{"formula": "KAlH4", "sg": "I41/a", "xc": "r2SCAN+rVV10", "formation energy [eV atom⁻¹]": -0.3, "measured": "KAlH4 (Pnma): formation enthalpy -183.7 kJ/mol (single crystal, 298 K)"}
{"formula": "IrSn", "sg": "P-62m", "xc": "r²SCAN", "formation energy [eV atom⁻¹]": -0.2}
{"formula": "NaUO3F", "sg": "R3m", "xc": "r2SCAN+rVV10", "formation energy [eV atom⁻¹]": -3.2}
{"formula": "Ti3ZrN4", "sg": "P-6m2", "xc": "SevenNet-0 (machine-learned potential)", "formation energy [eV atom⁻¹]": -1.7}
{"formula": "Li2ReN3", "sg": "Imm2", "xc": "PBE", "formation energy [eV atom⁻¹]": -0.4}
{"formula": "Pd2In3", "sg": "P-3m1", "xc": "PBEsol", "formation energy [eV atom⁻¹]": -0.5, "measured": "formation enthalpy -276.2 kJ/mol (powder, 320 K, liquid-tin solution calorimetry)"}
{"formula": "CoCrO3", "sg": "R3c", "xc": "r²SCAN", "formation energy [eV atom⁻¹]": -1.9}
{"formula": "ZnCN2", "sg": "I-4m2", "xc": "HSE06", "formation energy [eV atom⁻¹]": -0.1}
{"formula": "KAgI2", "sg": "Cmc2_1", "xc": "r2SCAN+rVV10", "formation energy [eV atom⁻¹]": -1.0}
{"formula": "Heusler Fe2VGa", "case": "spin polarisation off", "xc": "r²SCAN", "formation energy [eV atom⁻¹]": -0.1}
{"formula": "GeP4Br4", "sg": "F-43m", "xc": "r2SCAN+rVV10", "formation energy [eV atom⁻¹]": -0.3}
{"formula": "HfTaC2", "sg": "P4/mmm", "xc": "PBE", "formation energy [eV atom⁻¹]": -0.9}
{"formula": "MoFeAl4", "sg": "P6_422", "xc": "r²SCAN", "formation energy [eV atom⁻¹]": -0.2}
{"formula": "Pb2IF3", "sg": "C2", "xc": "r²SCAN", "formation energy [eV atom⁻¹]": -2.1}
{"formula": "SrTiF4", "sg": "I4_1/amd", "xc": "r2SCAN+U", "formation energy [eV atom⁻¹]": -3.8}
{"formula": "Li2Cd3B2S7", "sg": "P1", "xc": "r²SCAN", "formation energy [eV atom⁻¹]": -0.8}
{"formula": "Fe2NiPd", "sg": "I4/mmm", "xc": "r²SCAN", "formation energy [eV atom⁻¹]": -0.1}
{"formula": "KTaF6", "sg": "P42/mcm", "xc": "r²SCAN", "formation energy [eV atom⁻¹]": -3.5}
{"formula": "HfGeO4", "sg": "I4_1/a", "xc": "r²SCAN", "formation energy [eV atom⁻¹]": -2.8}
{"formula": "Fe2MnGa", "sg": "I4/mmm", "xc": "r²SCAN", "formation energy [eV atom⁻¹]": -0.1}
{"formula": "YMn6Sn5Ge", "sg": "P-6m2", "xc": "r²SCAN", "formation energy [eV atom⁻¹]": -0.2}
{"formula": "Ra2SnO4", "sg": "I4/mmm", "xc": "HSE06", "formation energy [eV atom⁻¹]": -2.3}
{"formula": "LuCu4Ag", "sg": "F-43m", "xc": "r²SCAN", "formation energy [eV atom⁻¹]": -0.2}
{"formula": "Nb4Re3Ge", "sg": "Im-3m", "xc": "r²SCAN", "formation energy [eV atom⁻¹]": -0.2}